DFT results

CSc2 in Fd-3m, no. 227; DFT (PBEsol) (remark: without LO-TO splitting); highest zone-center phonon 600 cm⁻¹
KAlC2O6 in R-3; DFT (PBEsol) (remark: without LO-TO splitting); highest zone-center phonon 1441 cm⁻¹
cubic antiperovskite Sr3GeO in Pm-3m, on the lattice of Sr3SnO; DFT (r2SCAN) (remark: without LO-TO splitting); highest zone-center phonon 250 cm⁻¹
Ba2H7O7Tl in C2/c, no. 15; DFT (r2SCAN) (remark: without LO-TO splitting); highest zone-center phonon 3777 cm⁻¹
Bi4O7 in P-1, no. 2; DFT (PBEsol) (remark: without LO-TO splitting); highest zone-center phonon 621 cm⁻¹
CoNdSi3 in I4mm, no. 107; DFT (r2SCAN) (remark: without LO-TO splitting); highest zone-center phonon 377 cm⁻¹
Cu2LaLuO2Se2 in P4mm, no. 99, -1.6% uniaxial strain along [100]; r2SCAN+D4 (remark: without LO-TO splitting); highest zone-center phonon 510 cm⁻¹
hcp Ir in P6_3/mmc, no. 194; vdW-DF3-opt1 (remark: without LO-TO splitting); highest zone-center phonon 203 cm⁻¹
AgNaRb2Se4Ti in C222, no. 21, at 4 GPa; DFT (PBEsol) (remark: without LO-TO splitting); highest zone-center phonon 349 cm⁻¹
Al2As2InSb in Immm, no. 71; PET-OMAD-S (machine-learned potential) (remark: without LO-TO splitting); highest zone-center phonon 250 cm⁻¹
C5H3Br2N in Fmm2, no. 42; DFT (LDA) (remark: without LO-TO splitting); highest zone-center phonon 3051 cm⁻¹
MoPt2 in Immm, no. 71, -1.6% biaxial strain in the (100) plane; hybrid DFT (HSE06) (remark: without LO-TO splitting); highest zone-center phonon 202 cm⁻¹
TiNb2O7 in P1; hybrid DFT (HSE06) (remark: without LO-TO splitting); highest zone-center phonon 1073 cm⁻¹; vs observed: TiNb2O7 (monoclinic Wadsley-Roth, C2/m): highest zone-centre phonon = 998.1 cm⁻¹ (powder, nanostructure, Raman spectroscopy)
Pd3V2S8 in P-3m1; r2SCAN+rVV10 (remark: without LO-TO splitting); highest zone-center phonon 575 cm⁻¹
Ba2InMg3 in R-3m, no. 166; DFT (r2SCAN) (remark: without LO-TO splitting); highest zone-center phonon 216 cm⁻¹
ordered BaMgSe0.5S1.5 in Pmm2, no. 25, +2% uniaxial strain along [001], other dimensions held; DFT (PBEsol) (remark: without LO-TO splitting); highest zone-center phonon 343 cm⁻¹